When MnMg2N3 (Cmc21, no. 36) is calculated with r2SCAN with spin–orbit coupling, the orbital moment μL of Mn for spins parallel to the c axis is -0.013 Bohr magnetons and the Mn orbital magnetic moment (spin quantization axis along [0.03 1 0]) is -0.016 Bohr magnetons.
We ran r2SCAN meta-GGA on Pt3Pb on 4H-SiC(0001) and found that its interfacial energy is -0.19 J m⁻².
When r-Al2Ti is calculated with r2SCAN meta-GGA, the volume per atom is 15.7 Å³/atom. Experimentally, Al2Ti (Cmmm) has a volume of 16.09 Å³/atom (diffraction).
When Fe4HfP2 (P42/mnm, no. 136) is calculated with r2SCAN meta-GGA, the D(EF) with spin-orbit interaction is 0.57 per eV per atom and the cohesive energy including spin-orbit coupling is 5.03 eV/atom.
When MgTe (P-3m1) is calculated with r2SCAN+rVV10, the density ρ is 3.81 g/cm³, the signed distance to the hull of all other phases (positive above) is 66 meV/atom and the E_coh is 3.12 eV/atom. Measurements on MgTe (phase not stated) find a cohesive energy of 132 kcal/mol, or 2.86 eV per atom (four-coordinate structure). Measurements on MgTe (wurtzite, P63mc) find a density of 3.85 g/cm³.
When ordered Cd0.75Zn0.25Se (Amm2, no. 38) is calculated with HSE06 hybrid DFT, the calculated Eg (direct) is 1.548 eV.
When ErSCl (Pmmn, no. 59) (at 600 K) is calculated with r2SCAN+rVV10, the median free path ℓ of the phonons that carry heat is 15 nm, the median phonon group velocity (heat-carrying modes) is 2.1 km/s and the τ_median of heat-conducting phonons is 7.3 ps.
When N on the O site (NO) in SrSnP2O8 (C2/c, no. 15) (site 8f at 0.16 0.46 0.4) is calculated with r2SCAN with HSE06 band edges, the zero-phonon line (ZPL) for electron capture at q = 0 is 3.09 eV, the lattice reorganization energy λ (e⁻ capture, initial q = 0) is 1.39 eV, the average phonon energy ⟨ħω⟩ for electron trapping at a defect of charge 0 is 78 meV, the lower limit on the Huang–Rhys factor for electron capture by a center of charge 0 is 17.9, the classical CC-diagram barrier to nonradiative electron trapping by a defect of charge 0 is 0.52 eV and the PL peak position for radiative electron capture by the 0 charge state is 1.70 eV.
When Pt4V3Ta (I4/mmm, no. 139) is calculated with AM05, the electronic density of states near the Fermi level (within about 0.4 eV) is 0.823 states/eV per atom.
When the (110) Pt2Bi2O7 pyrochlore surface (outermost layer BiPtO3, subsurface 2 O) is calculated with r2SCAN meta-GGA, the WF is 5.15 eV.
We ran HSE06 with spin–orbit coupling on BiAg3S3 (R3c, no. 161) and found that its σaa/τ at zero doping and T = 900 K is 0.0026 ×10¹⁸ per Ω m s and its relaxation-time-normalized electrical conductivity of the undoped crystal parallel to the c axis at 900 K is 0.0021 ×10¹⁸ per Ω m s.
We ran PET-OMat-S (machine-learned potential) on CuTbP2 (I-4m2, no. 119) and found that its formation energy is -0.83 eV/atom.